When a Mg-for-Sc substitution (Mg<sub>Sc</sub>) in Sc<sub>2</sub>O<sub>2</sub>S (space group P6<sub>3</sub>/mmc) is calculated with r2SCAN with HSE06 band edges, the trap level E<sub>t</sub> − E<sub>v</sub> (0/-1) is 0.06 eV and the trap depth E<sub>c</sub> − E<sub>t</sub> (0/-1) is 3.12 eV.
We ran LDA on rock-salt ScSe (space group Fm-3m) (+0.75% biaxial strain in the (110) plane) and found that its calculated E<sub>g</sub> is 0.00 eV.
When RbAuCl<sub>4</sub> (space group C2/c) is calculated with r2SCANh, the ΔE<sub>f</sub> is -1.14 eV/atom. Experiment gives it a formation enthalpy of -614 kJ/mol (isoperibol solution calorimetry).
When PbInNpCl6 (space group P-31c) is calculated with r2SCAN+U, the site-projected magnetic moment of Np is 3.71 μB.
We ran r²SCAN on Bi<sub>12</sub>TiO<sub>20</sub> (space group I23) and found that its average linear coefficient of thermal expansion (CTE) at 100 K is 13.2 ×10⁻⁶ K⁻¹, its average linear coefficient of thermal expansion (CTE) at 200 K is 16.1 ×10⁻⁶ K⁻¹, its average linear coefficient of thermal expansion (CTE) at 300 K is 17.2 ×10⁻⁶ K⁻¹, its average linear coefficient of thermal expansion (CTE) at 400 K is 17.7 ×10⁻⁶ K⁻¹, its average linear coefficient of thermal expansion (CTE) at 500 K is 18.0 ×10⁻⁶ K⁻¹ and its average linear coefficient of thermal expansion (CTE) at 700 K is 18.2 ×10⁻⁶ K⁻¹.
We ran r2SCAN with HSE06 band edges on MoP on diamond(110) (remark: this method failed its lab check) and found that its n-type Schottky barrier is 4.27 eV and its p-type Schottky barrier is 1.02 eV.
We ran PET-OMat-S (machine-learned potential) on Sr2BeSb2 (space group Cmc21) and found that its lowest zone-centre optic mode frequency (negative when imaginary) is 46.80 cm-1.
When CaSnCl<sub>4</sub> (space group C2/m) is calculated with r2SCAN+rVV10, the length of lattice vector a is 13.43 Å, the unit-cell edge length b is 4.131 Å, the c lattice constant is 7.264 Å, the density is 2.923 g cm⁻³, the ⟨d<sub>NN</sub>⟩ is 2.761 Å and the angle between the a and c axes of the conventional cell is 122.1 degrees.